Computed values

## rhombohedral Li<sub>6</sub>Sb [R-3m, No. 166]
r2SCAN meta-GGA results
electrical resistivity at 300 K: 23.8 μΩ cm

## tetragonal Cu<sub>2</sub>CaSi<sub>2</sub> [I4/mmm, No. 139]
PET-OMAD-S (machine-learned potential) results
average volume per atom: 15.7 Å³/atom
experiment: volume = 16.32 Å³/atom (diffraction)

## alpha-lithium aluminium oxide
PBE+D4 results
theoretical bandgap: 6.43 eV

## hexagonal Ni<sub>3</sub>Ta<sub>2</sub>Si [P6<sub>3</sub>/mmc, No. 194]
DFT (PBE) results
bulk modulus B<sub>0</sub>: 226 GPa

## monoclinic NH<sub>4</sub>OF<sub>5</sub> [C2, No. 5]
the Bethe-Salpeter equation for an X-ray absorption spectrum (on r2SCAN's bands) results
Bethe–Salpeter N 1s photoabsorption cross section at the lowest-energy peak: 17.374 Mb

## rhombohedral Bi<sub>2</sub>PbS<sub>4</sub> [R-3m, No. 166]
HSE06 with spin-orbit coupling results
minimum direct gap minus fundamental gap from HSE06 with spin-orbit coupling: 0.00 eV
HSE06 band gap reduction due to spin-orbit coupling: 0.63 eV

## orthorhombic AgCNO [Cmcm, No. 63]
r2SCAN+rVV10 results
minimum optical vibrational frequency: 20 cm^-1
max. Gamma-point phonon frequency (incl. LO/TO splitting): 2207 cm^-1
combined spectral width of the hyperbolic regions: 173 cm^-1
lowest IR-active phonon frequency: 47 cm^-1

## rhombohedral Al<sub>2</sub>CTe(11-20) surface [R3m, No. 160], film 11.0 angstroms in thickness
r2SCAN+D3(BJ) results
surface electron affinity χ: 3.85 eV

## orthorhombic PdZrAs [Pnma, No. 62]
r2SCAN meta-GGA results
magnetic moment per atom: 0.00 μB/atom

## monoclinic CdKCsO<sub>2</sub> [C2/c, No. 15]
DD-r2SCANH with spin-orbit coupling results
excess of the smallest direct bandgap over the fundamental bandgap at the DD-r2SCANH level: 0.02 eV

## orthorhombic stannic sulfide [Ibam, No. 72]
r2SCAN+rVV10 results
highest Γ-point phonon frequency without LO–TO splitting: 401 cm^-1
wavenumber of the most intense Raman band: 355 cm^-1
dS/dΩ of the strongest Raman line with ω > 50 cm⁻¹: 2952.9 10⁻⁹ per cm and steradian
total Raman dS/dΩ (non-LO modes with ω > 50 cm⁻¹): 5195.4 10⁻⁹ per cm and steradian
area of the strongest Raman peak normalized to the total area above 50 cm⁻¹ (LO phonons omitted): 57 %
experiment: SnS2 (P-3m1): highest zone-centre phonon = 339 cm⁻¹ (single crystal, room-temperature far-infrared reflectivity)

## tetragonal AlW<sub>4</sub> [I4/m, No. 87]
DFT (PBE) results
ΔH<sub>f</sub>: 0.00 eV/atom